[r2SCAN] Mg5ZnO6 (magnesium zinc oxide) (No. 12): energy above hull = 15 meV/atom, cohesive energy = 4.99 eV/atom, density = 4.18 g/cm³
[PBEsol] CrRh3 intermetallic, (100) surface slab, ~8 Å thick, outermost Cr replaced by V: density of states within about 0.2 eV of the Fermi level = 1.339 states/eV per atom, spin polarisation near the Fermi level = 11.85 %, largest spin moment on one atom = 1.321 μB
[PET-MAD-S 1.6 (machine-learned potential)] Li2TiO3 (Imm2): lowest optical phonon at the zone centre (negative if imaginary) = 168.5 cm⁻¹, mean lattice thermal conductivity at 300 K = 8.047 W/(m K), mean lattice thermal conductivity at 300 K with a single isotope of each element = 8.127 W/(m K) [experiment: Li2TiO3 (C2/c): thermal conductivity 3 W/(m K) (polycrystal, 300 K, laser flash diffusivity and heat capacity)]
[HSE06] Ga3InN3As (No. 8): calculated band gap = 0.00 eV